compound, symmetry, system, experiment, functional, remark, result
PdCu4Ge, C2/m, -, -, r²SCAN, -, unscreened plasma frequency 6.40 eV; rms Fermi velocity ⟨v_F²⟩^(1/2) 7.59 ×10⁵ m/s; ρ_0λ product 9.62 ×10⁻¹⁶ Ω m²; minimum plasma energy ħω_p 5.91 eV; largest principal plasma frequency 7.03 eV; ρλ along the most favorable axis 8.56 ×10⁻¹⁶ Ω m²
SrBi2O4, C2/m, -, -, r2SCAN+rVV10, -, "rms vibrational amplitude of O in the a direction at 298 K 0.144 Å; O rms displacement from equilibrium along b, ⟨u_b²⟩^(1/2), at 298 K 0.098 Å; 298 K rms displacement ⟨u_c²⟩^(1/2) of oxygen atoms 0.121 Å"
Zn3(BO3)2, P-1, hole carriers, -, r2SCAN+SOC, -, maximum PF/τ at 300 K 9.1 ×10¹⁰ W/(m K² s); maximum PF/τ at 600 K 11 ×10¹⁰ W/(m K² s); maximum PF/τ at 900 K 12 ×10¹⁰ W/(m K² s)
AgZnPO4, P2_1/c, hole carriers, -, r2SCAN+SOC, "The holes are so heavy that they may hop rather than move in bands, which the calculation assumes", thermoelectric power at 300 K and a carrier density of 1e+18 cm⁻³ 753 μV/K; thermoelectric power at 300 K and a carrier density of 1e+19 cm⁻³ 554 μV/K; thermoelectric power at 300 K and a carrier density of 1e+20 cm⁻³ 357 μV/K; thermoelectric power at 300 K and a carrier density of 1e+21 cm⁻³ 166 μV/K
C17H12ClN3O5, P-1, -, -, r2SCAN+rVV10, -, electron effective mass at 25° from [101] 15 m_e; electron effective mass at 11° from [1−1−1] 27 m_e
Li6AuCd5, Immm, -, -, r²SCAN, -, reflectivity at 450 nm 83 %; reflectivity at 550 nm 80 %; reflectivity at 633 nm 81 %; reflectivity at 650 nm 81 %
In4As3P, Pmm2, -, -, r2SCAN+rVV10, -, compression modulus 63 GPa
ZrO2 with a crystalline Zr3VN4 metal gate, -, -, -, r2SCAN with HSE06 band edges, a learned potential made the glass; doubtful, Schottky barrier height for holes 4.238 eV
Y2C electride, R-3m, -1.5% biaxial strain in the (10-10) plane, unstrained Y2C (R-3m): volume 22.71 Å³/atom (diffraction), BEEF-vdW, -, cell volume per atom 22.4 Å3/atom
monoclinic HfO2, P21/c, "H on O's site, site 4e at 0.43 0.17 0.66", -, r2SCAN with HSE06 band edges, -, ZPL energy for hole capture by the 0 charge state 5.03 eV; Franck–Condon relaxation energy on hole trapping by the 0 charge state 0.89 eV; mean phonon energy ħω for hole capture at q = 0 64 meV; lower limit on the Huang–Rhys factor for hole capture by a center of charge 0 13.9; classical nonradiative hole-trapping barrier (defect charge 0 before capture) 4.83 eV; photoluminescence peak energy for radiative recombination of a valence-band hole with the defect in charge state 0 4.14 eV
Ba2Pd6SnSb, C2/m, -, -, r²SCAN, -, ε_2 at 3 eV excluding the intraband (Drude) term 8.9; ε_2 at 5 eV excluding the intraband (Drude) term 4.4
Cd4SSe2Te, Amm2, at 8 GPa, -, HSE, -, calculated minimum direct energy gap 1.250 eV
NbIrCuAl5, P3m1, -, -, rev-vdW-DF2, -, mean density of states in a window of roughly ±0.2 eV centred on E_F 0.466 states/eV per atom
KY2OsO6, P2_1/c, -, -, r²SCAN, -, ΔE_hull 127 meV atom⁻¹; E_coh 5.97 eV atom⁻¹; volumetric mass density 5.99 g/cm³; E_form (SOC) -2.550 eV atom⁻¹
Fe2Rh, I4/mmm, -, -, r²SCAN, -, E_form -0.19 eV atom⁻¹
amorphous Sn52Ga31W17 oxide, -, -, -, r2SCAN+rVV10, a learned potential made the glass, harmonic specific heat at 100 K 0.158 J g⁻¹ K⁻¹; harmonic specific heat at 150 K 0.236 J g⁻¹ K⁻¹; harmonic specific heat at 200 K 0.297 J g⁻¹ K⁻¹; harmonic specific heat at 250 K 0.343 J g⁻¹ K⁻¹; harmonic specific heat at 300 K 0.378 J g⁻¹ K⁻¹; harmonic specific heat at 400 K 0.424 J g⁻¹ K⁻¹
BaMn(AsO4)2, C2/m, at 300 K, -, r2SCAN+U, -, phonon thermal conductivity 2.5 W/mK; isotopically pure lattice thermal conductivity 2.5 W/mK; lattice thermal conductivity κ_L for 100 nm grains 2.1 W/mK; phonon thermal diffusivity 1.1 mm²/s; constant-volume volumetric heat capacity ρc_v 2.15 MJ/(m³ K); heat-capacity-weighted anharmonic phonon linewidth as a percentage of frequency 3.3
Ta2SnO6, C2/c, "Cr substituting for Ta, 1 in 8", -, RS-DDH, -, calculated largest energy gap near the Fermi level 1.223 eV; calculated gap between the highest occupied and lowest unoccupied levels 0.633 eV; total spin magnetic moment of the cell 1 μ_B; largest atomic spin magnetic moment 1.950 μ_B
Ca2PtSn, P2_1/m, -, -, r²SCAN, -, Ca 3d partial density of states at the Fermi level per eV per Ca atom 0.20; Pt 5d partial density of states at the Fermi level per eV per Pt atom 0.21; Sn 5s partial density of states at the Fermi level per eV per Sn atom 0.008; Sn 5p partial density of states at the Fermi level per eV per Sn atom 0.59
BaAu8Cu4, C2/m, "neutral Au vacancy (14-fold site), 26-atom cell", -, GGA-PBEsol, -, mean density of states in a window of roughly ±0.4 eV centred on E_F 0.269 states/eV per atom
Fm-3m Cs2PbCl6(100) on Fm-3m HoN(100), -, -, -, r2SCAN+rVV10, -, work of separation per unit area 0.31 J m⁻²; shortest film–substrate distance 2.97 Å; interface dipole potential 1.16 eV
wadsleyite (Mg2SiO4), Imma, -, "formation enthalpy -2147 kJ/mol (powder, 298 K, drop-solution calorimetry)", GGA-PBEsol, -, E_form -2.85 eV atom⁻¹
Li2MnF6, P-3m1, -, -, r2SCAN+U and HSE06, -, frequency of the strongest IR mode 590 1/cm; IR intensity of the most intense mode 856 km/mol; IR intensity summed over all modes 3158 km/mol; maximum polar-mode LO frequency ω_LO 719 1/cm
CuCd2AlTe4, I-4, -, -, HSE06 with spin-orbit coupling, -, calculated VBM–CBM gap 1.54 eV
TiTa2O6, P4_2/mnm, at 300 K, -, r2SCAN+U, -, median mean free path of heat-carrying phonons 27 nm; median group velocity of heat-carrying phonons 2.8 km/s; thermal-conductivity-weighted median phonon lifetime 8.2 ps
Ta2CSeS, Cm, -, -, r2SCAN+rVV10, -, calculated VBM–CBM gap 0.00 eV
Ba5Au2Ga2, Cmce, -, -, r²SCAN, -, mean atoms-in-molecules (AIM) charge on Ba 1.12 e; mean atoms-in-molecules (AIM) charge on Au -1.47 e; mean atoms-in-molecules (AIM) charge on Ga -1.33 e
K2UO4, I4/mmm, (001) surface, -, r²SCAN, -, surface formation energy 0.23 J m⁻²
AlTi4N3, P6_3/mmc, at 600 K, -, r²SCAN, "metallic, and in good metals electrons carry most of the heat; by r2SCAN, their part is 16 W/(m K) at 300 K; the lattice part leaves out scattering by electrons, so may be too high", lattice thermal conductivity κ_L in the a direction 18 W/mK; lattice thermal conductivity along the b axis 18 W/mK; c-axis phonon thermal conductivity k_ph 7.7 W/mK
amorphous ZrO2, -, "niobium at the zirconium position (NbZr), mean over sites", -, r²SCAN, the same calculation in HSE06 failed its lab check; a learned potential made the glass, trap level E_t − E_v (+/0) 3.06 eV; trap level E_t − E_v (0/-) 3.64 eV
CaNi2O4, Cmcm, -, -, r2SCAN+U, -, Ni–O nearest-neighbor distance 1.87 Å; Ca–O nearest-neighbor distance 2.23 Å
Nb3SI7, P2_1/c, -, -, r2SCAN+rVV10, -, calculated minimum direct band gap 0.84 eV; calculated band gap with SOC 0.74 eV